F-43m InP(110) on P63/mmc InGaO3(11-20) / r2SCAN+rVV10 / work of separation: 1.12 J/m² / shortest distance across: 2.10 Å / interface dipole: 0.927 eV
Cs2ZnGe3S8 [P21/c] / HSE06 (remark: it relaxed far from the starting structure) / calculated band gap: 3.4 eV [experimental value: Cs2ZnGe3S8 (phase not stated): band gap 3.32 eV]
Fe7Co2 [P-3m1] / r2SCAN / nearest neighbours (Fe–Co): 2.43 Å / nearest neighbours (Fe–Fe): 2.43 Å
Bi2FeTiO6 [P1, triclinic] / r2SCAN+U / electrons per atom (filled shells, Ti 3d): 1.9 / band centre from the valence band top (filled shells, Ti 3d): -4.58 eV / electrons per atom (filled shells, O 2p): 5.0 / band centre from the valence band top (filled shells, O 2p): -3.98 eV
Zr2BSe [R-3m, rhombohedral] / r2SCAN / volume: 18 Å³ per atom
AgTa2S4 [P-3m1, trigonal] / r2SCAN+rVV10 / field gradient Vzz (Ag): -4.92 ×10²¹ V/m² / field gradient's asymmetry (Ag): 0.00 / field gradient Vzz (Ta): -5.16 ×10²¹ V/m² / field gradient's asymmetry (Ta): 0.00 / quadrupole coupling size (Ta): 396 MHz / highest NQR line (Ta): 84.8 MHz
Cd2Be4S5Se [R3m, rhombohedral] / r2SCAN / hole mass (harmonic mean over directions): 0.745 m_e
ScMg4 [I4/mmm, tetragonal] / r2SCAN / interband ε2 (3 eV): 8.3 / interband ε2 (5 eV): 1.5
Ag2PbGeSe4 [I222] / r2SCAN+rVV10 / formation energy: -0.3 eV per atom
CsCl-type SrTe / r2SCAN+rVV10 shifted to the HSE06 gap / direct absorption at 589 nm: 0.16 per μm / efficiency of an ideal solar cell 0.5 μm thick by direct absorption: 8.6 %
Lu2O2S [P-3m1, trigonal] / DD-RSH-CAM / calculated smallest direct gap: 4.938 eV [experimental value: band gap 4.48 eV (powder, diffuse reflectance)]
AuInS [P21/c] / HSE06 + spin-orbit coupling / undoped Seebeck coefficient (900 K): -75 μV/K
Mo0.5W0.5Se2/WTeS vdW heterojunction / r2SCAN+rVV10 with HSE06 band edges (remark: this method failed a lab check: barrier for holes) / hole barrier from the lower sheet into the upper: -0.577 eV
K2TeBr4I2 [I4/m] / HSE06 / volume: 39 Å³ per atom
Li2ZnSi [P6_3/mmc, hexagonal] / r2SCAN / volume: 16 Å³ per atom [experimental value: Li2ZnSi (P-3m1): volume 16.06 Å³/atom (diffraction)]
Ca3NiGa3Si2 [P-62m, hexagonal] / r2SCAN / field gradient Vzz (Ca): -1.06 ×10²¹ V/m² / field gradient's asymmetry (Ca): 0.41 / quadrupole coupling size (Ca): 1.04 MHz / highest NQR line (Ca): 0.220 MHz / field gradient Vzz (Ni): 3.91 ×10²¹ V/m² / field gradient's asymmetry (Ni): 0.00
melt-quenched amorphous Al0.38Nb0.3Mg0.18Hf0.14Ox / r2SCAN+rVV10 (remark: a learned potential made the glass) / electronic dielectric constant: 3.66 / static dielectric constant: 13.3
Ti3Ir2NiAl3 [P-62m, hexagonal] / optB88-vdW / lowest optical phonon at the zone centre (negative if imaginary): 98.64 cm⁻¹
α-quartz SiO2 [P3221], As on Si's site next to C on O's site / r2SCAN (remark: As_Si–C_O(-3) has rearranged away from the named sites; the host may rearrange around As_Si–C_O(-3); As_Si–C_O(-3) may not be converged; As_Si–C_O can rearrange into a lower defect) / binding energy (positive if they attract) (As_Si(-1) + C_O(-2) → As_Si–C_O(-3)): -0.74 eV
MgCd2ZnO4 [Imma] / r2SCAN / energy above hull: 77 meV/atom / cohesive energy: 3.79 eV/atom / density: 6.98 g/cm³
SrAl2Sb2O7 [R32] / r2SCAN (remark: signs depend on the cell's orientation) / electrons' part of the Pockels coefficient (r11): 0.84 pm/V / electrons' part of the Pockels coefficient (r41): 0.00 pm/V
MnS2 [Fd-3m, cubic] / r2SCAN / largest spin moment on one atom: 3.193 μB [experimental value: MnS2 (pyrite, Pa-3): ordered moment 5 μB (for Mn)]
NbNi15Al4 [P4/mmm] / r2SCAN / electrons per atom (filled shells, Nb 4d): 4.4 / band centre from the Fermi level (filled shells, Nb 4d): -3.62 eV / electrons per atom (filled shells, Ni 3d): 8.9 / band centre from the Fermi level (filled shells, Ni 3d): -2.09 eV / electrons per atom (filled shells, Al 3p): 2.4 / band centre from the Fermi level (filled shells, Al 3p): -4.33 eV
3R-Ta2CS2 [R-3m, rhombohedral] / r2SCAN + spin-orbit coupling (remark: The undoped crystal's own electrons and holes change the coefficient by 10 μV/K or more up to 10²¹ per cm³ at 300 K, up to 10²¹ at 600 K and up to 10²¹ at 900 K, and the second set's often at heavier doping and lower temperature too. Those values, of which some even have their sign reversed, hang on the overlap, and on giving electrons and holes the same relaxation time. r2SCAN can close a real gap) / undoped Seebeck coefficient (300 K): -11 μV/K / undoped Seebeck coefficient (600 K): -18 μV/K / undoped Seebeck coefficient (900 K): -22 μV/K